Calculated properties

[DFT (r2SCAN)] Y2CuInS4 in Cmcm, at 300 kelvin: frequency below which heat is carried in 100 nm grains (50%) = 81 cm-1, frequency below which heat is carried in 100 nm grains (90%) = 171 cm-1
[hybrid DFT (HSE06)] tetragonal rutile stannic oxide, F at the O position (remark: shallow levels aren't counted): only stable charge = 1 e
[r2SCAN+U] SrCr(PO4)2 in C2/m: field gradient Vzz (Sr) = -8.17 ×10²¹ V/m², field gradient's asymmetry (Sr) = 0.24, quadrupole coupling size (Sr) = 60.3 MHz, highest NQR line (Sr) = 9.99 MHz, field gradient Vzz (Cr) = 6.87 ×10²¹ V/m², field gradient's asymmetry (Cr) = 0.69
[r2SCAN + spin-orbit coupling] WMoSe3S in P-6m2, electron carriers (remark: The undoped crystal's own electrons and holes change the coefficient by 10 μV/K or more up to 10¹⁸ per cm³ at 600 K and up to 10¹⁹ at 900 K, and the second set's often at heavier doping and lower temperature too. Those values hang on the gap, and on giving electrons and holes the same relaxation time. r2SCAN usually makes a gap too narrow. HSE06 gives these bands a gap of 0.79 eV): Seebeck coefficient at 600 K (doping 1e+18 per cm³) = -478 μV/K, Seebeck coefficient at 600 K (doping 1e+19 per cm³) = -307 μV/K, Seebeck coefficient at 600 K (doping 1e+20 per cm³) = -118 μV/K, Seebeck coefficient at 600 K (doping 1e+21 per cm³) = -68 μV/K
[DFT (r2SCAN)] Ni8Cu3Ga4Ge4 in Amm2: formation energy = -0.20 eV per atom
[DFT (r2SCAN)] Mn3CoAs2 in P-4m2: elastic constant (C11) = 157 GPa, elastic constant (C12) = 45.7 GPa, elastic constant (C13) = 61.3 GPa, elastic constant (C33) = 199 GPa, elastic constant (C44) = 42.5 GPa, elastic constant (C66) = 42.7 GPa
[DFT (r2SCAN)] VFe6Pd12 in R-3: site moments (V) = -1.92 μB, site moments (Fe) = 3.34 μB
[TM] silver cadmium iodide in P-42m: calculated band gap = 1.87 eV
[r2SCAN+rVV10] Pb8Te in I4/mmm: volume = 30.5 Å³ per atom
[PET-OMat-S (machine-learned potential)] AgAlO2 in Pna21, -2.4% biaxial strain in the (001) plane: volume = 12.8 Å³ per atom; vs measured: unstrained AgAlO2 (Pna21): volume = 12.73 Å³/atom (diffraction)
[r2SCAN+rVV10] Rb2CuAlP2 in Ibam: energy above hull = 58 meV/atom, cohesive energy = 3.30 eV/atom, density = 3.89 g/cm³
[PBEsol+DMFT at 600 K with a fixed double counting, paramagnetic] Ni2Pd7Te in C2/m, double counting: fixed, bands: pbesol, kelvin: 600: paramagnet's gap by DMFT = 0.0 eV, mass enhancement by DMFT = 1.87, electronic heat capacity coefficient γ by DMFT, per formula unit = 75.5 mJ/(mol K²), paramagnet's largest lasting local moment along one axis by DMFT = 0.68 μB, largest instantaneous local moment along one axis by DMFT = 1.07 μB